## anti-ThCr2Si2-type BiEr2O2 (space group I4/mmm, no. 139)
r2SCAN results
interband part of Im ε(ω) at a photon energy of 0.5 eV: 14
interband part of Im ε(ω) at a photon energy of 0.75 eV: 2.8
interband part of Im ε(ω) at a photon energy of 1 eV: 1.1
interband part of Im ε(ω) at a photon energy of 1.25 eV: 0.50
interband part of Im ε(ω) at a photon energy of 1.5 eV: 0.26
interband part of Im ε(ω) at a photon energy of 2 eV: 0.16

## orthorhombic InBiBa2S5 (space group Cmc2_1, no. 36)
GW (G₀W₀@r²SCAN) results
theoretical minimum direct band gap: 3.05 eV
QP renormalization factor Z_VBM: 0.77
QP weight at the CBM: 0.80
theoretical band gap with SOC: 2.45 eV
theoretical spin-orbit-corrected direct band-gap energy: 2.89 eV
experimental value: band gap 1.55 eV (UV-vis-NIR optical absorption)

## L12 SnNi3, (001) plane strained biaxially by -0.5%
HSE06 results
remark: doubtful: the average over energy may be far from the value at the Fermi level itself, and can even change the other way
DOS near EF (about ±0.2 eV): 0.330 states/eV per atom

## orthorhombic PdCu2Te4 (space group Imma, no. 74)
r2SCAN results
unscreened Drude plasma frequency ħω_p: 3.82 eV
minimum principal-axis bare plasma energy ħω_p,min: 3.74 eV
energy of the lowest-lying plasmon: 16.59 eV
plasmonic quality factor −ε1/ε2 at 633 nm: 0.42
opaque-surface solar absorptance α_sol: 36 %
light transmittance τv of a 10 nm layer: 33 %

## Y3NTe3 (space group P21/c)
r²SCAN + SOC results
intrinsic carrier density at 900 K: 3.5e+16 per cm³

## monoclinic Sc2Co2Ca5O12 (space group C2, no. 5)
r²SCAN+U results
Curie–Weiss temperature: -2.3 K

## hexagonal Cu2Ba (space group P6/mmm, no. 191)
r2SCAN results
Ba 5d PDOS at EF (states/eV/Ba atom): 0.65
Cu 3d PDOS at EF (states/eV/Cu atom): 0.052

## cubic SnTi3 (space group Pm-3m, no. 221), (001) plane strained biaxially by -0.8%
r²SCAN+SOC results
remark: doubtful
average vF: 1.868 10⁵ m/s

## La6CN2 (space group C2/m)
r²SCAN+rVV10 results
elastic constant C44: 18.9 GPa
elastic constant C55: 28.3 GPa
elastic constant C66: 15.6 GPa
elastic constant C15: 2.0 GPa
elastic constant C25: 10.5 GPa
elastic constant C35: 9.9 GPa

## hexagonal Al2Pt3Zr (space group P6_3/mmc, no. 194)
r2SCAN results
elastic constant C11: 320 GPa
elastic constant C12: 156 GPa
elastic constant C13: 121 GPa
elastic constant C33: 277 GPa
elastic constant C44: 62.3 GPa

## hexagonal ordered LaCuGe0.5Sn0.5 (11-20) surface (space group P-6m2, no. 187), 6.6-Å-thick slab
r2SCAN results
DOS near EF (about ±0.2 eV): 0.755 states/eV per atom

## hexagonal Fe2LaSi (space group P6_3/mmc, no. 194)
HSE06 results
remark: doubtful: the cell isn't fully relaxed
DOS near EF (about ±0.2 eV): 0.224 states/eV per atom
spin polarisation of the electronic states near the Fermi level: 66.55 %
G_Hill: 36.25 GPa
isotropic Young's modulus in the Voigt–Reuss–Hill (VRH) scheme: 93.59 GPa
c11: 194.8 GPa
c12: 78.07 GPa